DFT results

## Li4ZnF6 (space group C2/m, no. 12)
r2SCAN meta-GGA results
net magnetization: 0.0 μB per atom

## Sc2AsSe (space group R-3m, no. 166)
phonons alone in r²SCAN, at 300 K results
r2SCAN electron mean free path at room temperature: 8.1 nm

## Li3BiBrCl5 (space group P1, no. 1)
r2SCAN meta-GGA results
mean atomic volume: 25 A^3/atom

## TlAgS2 (space group I-42d)
HSE06 hybrid DFT results
calculated band gap: 0.5 eV
experiment: TlAgS2 (phase not stated): band gap 1.1 eV

## C15 HfW2 (space group Fd-3m, no. 227)
r2SCAN meta-GGA results
ρ: 16.61 g/cm³
energy relative to competing phases: -166 meV atom⁻¹
cohesive energy of the solid: 7.60 eV atom⁻¹
DOS(E_F): 0.36 per eV per atom
experiment: density 17.03 g/cm³ (Cu2Mg type)

## CuScAsCl (space group R3m, no. 160), free-standing 2D crystal, 2 ML
PBE+D3(BJ) results
cleaving energy: 0.4 J/m2

## BN (space group F-43m, no. 216)
PBE+rVV10L results
mean atomic volume: 6 A^3/atom
experiment: volume 5.91 Å³/atom (diffraction)

## Tm2Hg4Zn3 (space group C2/m)
a learned potential, at 300 K with vibrations, on a structure that the potential relaxed and DFT didn't results
vibrationally corrected equilibrium volume at room temperature (machine learning interatomic potential): 20.01 A^3/atom

## YScGa2N4 (space group P4mm, no. 99)
GGA-PBEsol results
remark: without LO-TO splitting
highest phonon wavenumber at q = 0 (without LO–TO splitting): 768 1/cm

## Co3Si2O5(OH)4 (space group P31m, no. 157), double counting: following, kelvin: 600
PBEsol+DMFT at 600 K, paramagnetic results
E_g (DMFT, paramagnetic): 4.0 eV
DMFT long-time local moment along one axis in the paramagnetic state, maximum over sites: 2.9 Bohr magnetons
largest single-axis instantaneous local moment from dynamical mean-field theory: 2.90 Bohr magnetons

## AlB2-type ZrB2 (space group P6/mmm, no. 191)
GGA-PBE results
min. optical phonon freq. at Γ (imag. as negative): 447.8 1/cm

## RbSbO2 (space group C2/c, no. 15)
r2SCAN meta-GGA results
electron effective mass m*: 0.94 m_0

## TiMoC (space group I-4m2, no. 119)
PET-OMAD-S (machine-learned potential) results
min. optical phonon freq. at Γ (imag. as negative): 151.6 1/cm

## SrI2 (space group Fm-3m)
PET-OMAD-S (machine-learned potential) results
compression modulus: 22 GPa

## Cs2MnCl4 (space group I4/mmm, no. 139)
r²SCAN+U+rVV10 fit to orders, mean field results
mean-field T_N from exchange constants fitted to magnetic orderings: 101 K

## Zr2PI2 (space group R-3m)
r²SCAN+rVV10 results
ρ: 5.80 g/cm³
cohesive energy of the solid: 5.03 eV atom⁻¹
DOS(E_F): 0.24 per eV per atom

## YCH (space group C2/m, no. 12)
isotropic Eliashberg theory in r²SCAN results
isotropic Eliashberg T_c (r2SCAN): 1.6 K

## CsPbSb (space group Imm2)
r2SCAN meta-GGA results
ρ: 5.91 g/cm³
cohesive energy of the solid: 2.47 eV atom⁻¹

## cubic CsGeBr3 (space group Pm-3m, no. 221)
r²SCAN+rVV10 with independent particles and r²SCAN+rVV10's gap results
ε_∞ (IPA): 7.76
polarization anisotropy of the absorption onset: 0.00 eV

## SrPd2H2 (space group I-4m2, no. 119)
GGA-PBEsol results
net magnetization: 0.0 μB per atom

## LiMoN2 (space group R3m)
r2SCAN meta-GGA results
heat of formation: -0.6 eV atom⁻¹
experiment: LiMoN2 (R3): formation enthalpy -390 kJ/mol (high-temperature calorimetry)

## KScW2O8 (space group C2/m, no. 12)
r2SCAN meta-GGA results
heat of formation: -2.7 eV atom⁻¹

## In3CrO6 (space group P1, no. 1)
r²SCAN+U results
ρ: 6.64 g/cm³

## cubic perovskite TlGeBr3
HSEsol results
calculated band gap: 0.6 eV